{"compound": "gallium aluminum phosphide GaAl2P3", "space_group": "#9", "system": "under uniaxial strain of +1% in the [100] direction", "method": "DFT (LDA)", "theoretical band gap [eV]": 1.41}
{"compound": "nickel selenide Ni3Se4", "space_group": "#166", "method": "hybrid DFT (HSE06)", "theoretical band gap [eV]": 0.00, "experiment": "Ni3Se4 (C2/m): band gap = 0 eV (metallic, no gap)"}
{"compound": "scheelite LuO4V", "system": "+1% equibiaxial strain in (110)", "method": "DFT (PBEsol)", "theoretical band gap [eV]": 2.50, "experiment": "unstrained LuO4V (I41/amd): band gap = 3.8 eV (single crystal)"}
{"compound": "Cu3SnS4", "space_group": "P-43m", "method": "DFT (r2SCAN)", "theoretical band gap [eV]": 0.00, "experiment": "Cu3SnS4 (tetragonal, I-42m): optical gap = 1.47 eV (film, direct, p-type, 9.1e20 cm-3 holes, Tauc plot)"}
{"compound": "AgAlTe2", "space_group": "I-42d", "method": "GLLB-SC", "theoretical band gap [eV]": 2.29, "experiment": "band gap = 2.2 eV (chalcopyrite)"}
{"compound": "sodium gadolinium chloride NaGdCl4", "space_group": "#2", "method": "hybrid DFT (HSE06)", "theoretical band gap [eV]": 5.77}
{"compound": "Pb5SSe2Te2", "space_group": "I4mm", "method": "HSE12", "theoretical band gap [eV]": 0.99}
{"compound": "Zr4PtIn3 intermetallic", "space_group": "#123", "method": "hybrid DFT (HSE06)", "theoretical band gap [eV]": 0.00}
{"compound": "BeZnTe2", "space_group": "P3m1", "system": "-1.5% biaxial strain in the (0001) plane", "method": "M05", "theoretical band gap [eV]": 3.23}
{"compound": "francium platinum fluoride FrPtF6", "space_group": "#166", "system": "+1% equibiaxial strain in (0001)", "method": "vdW-DF-cx", "theoretical band gap [eV]": 0.00}
{"compound": "chromium titanium vanadium sulfide CrTiVS4", "space_group": "#8", "method": "DFT (r2SCAN)", "theoretical band gap [eV]": 0.15}
{"compound": "NiPt3 intermetallic", "space_group": "#44", "method": "hybrid DFT (HSE06)", "theoretical band gap [eV]": 0.00}
{"compound": "GeTiO4", "space_group": "C2221", "method": "TASK", "theoretical band gap [eV]": 5.36}
{"compound": "potassium tantalum oxide KTaO3", "space_group": "#148", "method": "HISS", "theoretical band gap [eV]": 7.04, "experiment": "KTaO3 (perovskite): band gap = 3.5 eV (indirect)"}
{"compound": "calcium silver indium fluoride CaAg2InF8", "space_group": "#10", "method": "hybrid DFT (HSE06)", "theoretical band gap [eV]": 0.34}
{"compound": "HfNb intermetallic", "space_group": "#227", "method": "MS0", "theoretical band gap [eV]": 0.00, "experiment": "HfNb (phase not stated): band gap = 0 eV (a metal, no gap)"}